Compound, Symmetry, Case, observed, Theory, Volume [Å³/atom]
Rb2MnSc2S6, C2/m, -, -, r²SCAN, 24.7
WRh₂Pd, "Pmmn, orthorhombic", -, -, r²SCAN, 14.3
2H-vanadium disulfide, -, -, -, r2SCAN+rVV10, 17.7
TaIr2, Cmcm, -, -, PBEsol, 15.1
Na₂ZrSe₂S, "C2/m, monoclinic", -, -, r²SCAN, 22.9
CsKHgPb, "Ama2, orthorhombic", -, -, PET-OMat-S (machine-learned potential), 45.9
YFe₅B₂, "Immm, orthorhombic", -, -, r²SCAN, 11.8
AuOF, "R-3, rhombohedral", -, -, r²SCAN, 17.8
Ca2NiPt3Si4, P-4m2, -, -, r²SCAN, 16.9
HfTiGe₂O₈, "Cmmm, orthorhombic", -, -, PET-MAD-S 1.6 (machine-learned potential), 10.4
ZnGe₂F₆, "C2/c, monoclinic", -, -, r2SCAN+rVV10, 16.9
Sr₄Sb₂O, "I4mm, tetragonal", +1.2% (001) biaxial strain, -, PET-OMat-S+D3(BJ) (machine-learned potential), 30.4
La₃In₂Ga, "P-3m1, trigonal", -, -, r²SCAN, 29.6
AgAuCu₄, "Amm2, orthorhombic", "m/n superlattice, m = 1, n = 1", -, r²SCAN, 13.5
Ir₄MgZnHf₂, "I4/mmm, tetragonal", -, -, MS1, 15.4
Na₅CuO₂S, "P4/mmm, tetragonal", -, volume 18.84 Å³/atom (diffraction), r²SCAN, 18.4
Li₂PdH₅, "Cmcm, orthorhombic", -, -, r²SCAN, 9.1
lithium gallate, "I-42d, tetragonal", -, LiGaO2 (Pna21): volume 10.75 Å³/atom (diffraction), PBEsol, 10.8
RbMgBO3, P213, -, -, r²SCAN, 13.9
gallium phosphate, "I-4, tetragonal", -, "GaPO4 (P3121): volume 12.74 Å³/atom (293 K, diffraction)", HSE06, 15.4
YFe₄Al, "F-43m, cubic", -, -, r²SCAN, 15.0
La₅CoSn, "P4/mmm, tetragonal", -, -, MACE-MPA-0 (machine-learned potential), 29.5
NaK₃ZrSe₂S₂, "Cmm2, orthorhombic", -, -, PBEsol, 50.9
NaCuH₂S₂, "Pm, monoclinic", -, -, SevenNet-l3i5+D3(BJ) (machine-learned potential), 15.2
Sr₂CAs₂ClBr, "Cm, monoclinic", -, -, r²SCAN, 29.7
Cs2KVF7, P4/mbm, -, -, PBE+U, 20.6
NiTaO₄, "I4₁md, tetragonal", -, -, r2SCAN+U, 10.7
Sr2MgIr2, C2/c, -, -, r²SCAN, 24.3
NbS₀.₅N₀.₅, "P-6m2, hexagonal", random alloy, -, r²SCAN, 13.3
Cd₄SeO₃, "P-43m, cubic", -, -, r²SCAN, 19.0
Cd₅SSe₂Te₂, "R3m, rhombohedral", -, -, r²SCAN, 30.6
LaPSe₄, "P2₁/m, monoclinic", -, -, r2SCAN+rVV10, 28.7